Calculated properties

PET-MAD-S 1.6 (machine-learned potential) gives orthorhombic GeZr3C3Sn in Amm2 a lowest zone-center optical phonon frequency (negative if imaginary) of 58.25 cm⁻¹.
MS-PBEl predicts that monoclinic Ni4NbWAl6 in C2/m has a mean density of states in a window of roughly ±0.4 eV centred on EF of 0.547 states/eV per atom.
PET-OMat-S (machine-learned potential) predicts that cubic LiYAuGa in F-43m (remark: without LO-TO splitting) has a top zone-centre optical mode of 273 cm⁻¹.
r²SCAN predicts that the (22-1) surface of Ba24CuSn7O40 in I-4 has a surface energy per unit area of 0.62 J m-2.
r²SCAN predicts that α-Bi2Ti4O11 has a vibrational free energy at 50 K of 65 meV/atom, a vibrational free energy at 100 K of 63 meV/atom, a vibrational free energy at 200 K of 53 meV/atom, a vibrational free energy at 298 K of 35 meV/atom, a vibrational free energy at 600 K of -55 meV/atom and a vibrational free energy at 1000 K of -230 meV/atom.
r²SCAN gives tetragonal La2Pt3Zn4Ga in P-4m2 a 5d-projected electron count per La site in the occupied bands of 2.3, a La 5d-band center vs. EF (occupied states) of -2.77 eV, a 4f-projected electron count per La site in the occupied bands of 0.2, a La 4f-band center vs. EF (occupied states) of -2.03 eV, a 5d-projected electron count per Pt site in the occupied bands of 9.2 and a Pt 5d-band center vs. EF (occupied states) of -3.34 eV.
HISS predicts that trigonal B3N2As in P3m1 (at 2 GPa) has a mean density of states in a window of roughly ±0.2 eV centred on EF of 0.037 states/eV per atom.
MACE-MPA-0 (machine-learned potential) gives trigonal Mn6C in P-31m a Voigt–Reuss–Hill shear modulus of 82.99 GPa, an isotropic Young's modulus in the Voigt–Reuss–Hill (VRH) scheme of 213.0 GPa, an elastic stiffness constant C11 of 287.9 GPa, an elastic stiffness constant C12 of 103.2 GPa, an elastic stiffness constant C13 of 98.38 GPa and an elastic stiffness constant C33 of 296.5 GPa.
GGA-PBEsol predicts that monoclinic MgHg3S2Te2 in Pm ((001) in-plane biaxial strain of +1.6%, no out-of-plane cell relaxation) (remark: without LO-TO splitting) has a top zone-centre optical mode of 329 cm⁻¹.
r2SCAN+rVV10 predicts that orthorhombic BaCaMgP2 in Cmc2_1 (temp. 300 K) has a κ_lat of 2.9 W/mK, a monoisotopic lattice thermal conductivity of 3.0 W/mK, a phonon thermal conductivity for a grain size of 100 nm of 2.0 W/mK, a lattice contribution to the thermal diffusivity of 2.0 mm²/s, a constant-volume heat capacity of 1.46 MJ/(m³ K) and a heat-capacity-weighted anharmonic linewidth-to-frequency ratio in percent of 1.6.
r²SCAN gives β-Y5Mg24 (remark: without LO-TO splitting) a top zone-centre optical mode of 287 cm⁻¹.
r2SCAN+rVV10 gives the Hf2Ge(101)/Ti2AlN(0001) interface a work of separation (WoS) of 3.79 J m-2, a minimum interfacial distance of 2.59 Å and a contact potential difference Φ(film) − Φ(substrate) of -1.37 eV.
G0W0+BSE predicts that trigonal ZrAs2O6F2 in P-3m1 has an electron–hole binding energy of the lowest direct excitonic state of 1.305 eV, a lowest bright exciton energy of 6.629 eV and an index of refraction at 589 nm (excitons included) of 1.690.
r2SCAN shifted to the HSE06 gap gives cubic BaTiF6 in Fm-3m a long-wavelength refractive index of 1.40, a clamped-ion dielectric permittivity ε(∞) of 1.97, a n(589 nm) of 1.42, a reciprocal dispersive power of 54, an E_onset (direct absorption, α = 1/μm) of 7.35 eV and a calculated excess of the optical onset over the energy gap of 0.14 eV.
PBE0 predicts that triclinic RbZrF5 in P-1 has a total (electronic + ionic) dielectric constant of 9.9.
r2SCAN+rVV10 gives monoclinic FeAuSb6 in C2/m a distance between the nearest iron and antimony atoms of 2.51 Å and a distance between the nearest gold and antimony atoms of 2.71 Å.
r2SCAN+rVV10 predicts that triclinic La3CBr5 in P-1 has an average La Bader charge of 1.70 e, an average C Bader charge of -1.43 e and an average Br Bader charge of -0.73 e.
r²SCAN predicts that hexagonal YRuP in P-62m has an elastic tensor component C11 of 251 GPa, an elastic tensor component C12 of 99.4 GPa, an elastic tensor component C13 of 102 GPa, an elastic tensor component C33 of 280 GPa and an elastic tensor component C44 of 96.6 GPa.
HSE06 predicts that trigonal MoCrC2 in P-3m1 has a mean density of states in a window of roughly ±0.4 eV centred on EF of 0.353 states/eV per atom.
r²SCAN gives tetragonal ScTi2Mo in P4/mmm a modulus of the titanium nuclear quadrupole coupling e²Qq/h of 9.56 MHz, a position of the highest-frequency peak in the titanium NQR spectrum of 2.05 MHz, an electric field gradient (EFG) Vzz at molybdenum nuclei of 5.82 ×10²¹ V/m², a ηQ(Mo) of 0.00, a modulus of the molybdenum nuclear quadrupole coupling e²Qq/h of 3.10 MHz and a position of the highest-frequency peak in the molybdenum NQR spectrum of 0.929 MHz.
r²SCAN predicts that NaCl-type CaSe has a formation enthalpy of -2.33 eV per atom. Measurements on it find a formation enthalpy of -88 kcal/mol (298 K).
r2SCAN + SOC predicts that n-type conduction in monoclinic LiBaBS3 in P2_1/c has a Seebeck coefficient at 600 K and a carrier concentration of 1e+18 cm⁻³ of -556 μV/K, a Seebeck coefficient at 600 K and a carrier concentration of 1e+19 cm⁻³ of -359 μV/K, a Seebeck coefficient at 600 K and a carrier concentration of 1e+20 cm⁻³ of -174 μV/K and a Seebeck coefficient at 600 K and a carrier concentration of 1e+21 cm⁻³ of -63 μV/K.
r²SCAN gives Gd3Ru4Ge13 in Pm-3n a calculated band gap of 0.00 eV.
r2SCAN+U+rVV10 predicts that monoclinic MoSeCl3 in C2/c (temp. 300 K) has a cubic-to-harmonic force ratio in percent at classical thermal displacements of 18, a four-phonon share of heat-carrying phonon scattering in per cent of 13 and a wave-like tunneling share of κL in percent of 10.
r2SCAN with HSE06 band edges predicts that V_Mg in orthorhombic Na2Mg2NiH6 in Pnma (remark: further charges may be stable) has a (1-/2-) CTL above the VBM of 1.37 eV and a (1-/2-) CTL below the CBM of 1.24 eV.
HSE06 gives Sr3CuAg2As3 in R32 a volume per atom of 24.6 A^3/atom.
r2SCAN+rVV10 predicts that triclinic C6H11AlCl2O in P-1 has a distance to the convex hull of 59 meV/atom, a cohesion energy of 4.41 eV per atom and a density ρ of 1.54 g/cc.
GGA-PBEsol predicts that monoclinic Ag2GeS3 in Cc has a volume per atom of 21.6 A^3/atom. Experimentally, Ag2GeS3 (Cmc21) has a volume of 22.06 Å³/atom (diffraction).
HSE06 + SOC predicts that holes in Bi2S6O21 in P-1 (remark: The holes are so heavy that they may hop rather than move in bands, which the calculation assumes) has a max. power factor/τ (T = 300 K) of 0.93 ×10¹⁰ W/(m K² s), a max. power factor/τ (T = 600 K) of 1.6 ×10¹⁰ W/(m K² s) and a max. power factor/τ (T = 900 K) of 2.2 ×10¹⁰ W/(m K² s).
r²SCAN gives WAs2 in C2/m a lowest zone-center optical phonon frequency (negative if imaginary) of 120.3 cm⁻¹.
MACE-MPA-0 (machine-learned potential) predicts that rhombohedral HfAs in R3m has a volume per atom of 19.8 A^3/atom.
r2SCAN+rVV10 gives Pnnm NiSb2(010) on C2/c Al2Ge2O7(11-1) (remark: this method failed a lab check: work of separation) a work of separation (WoS) of 0.284 J m-2.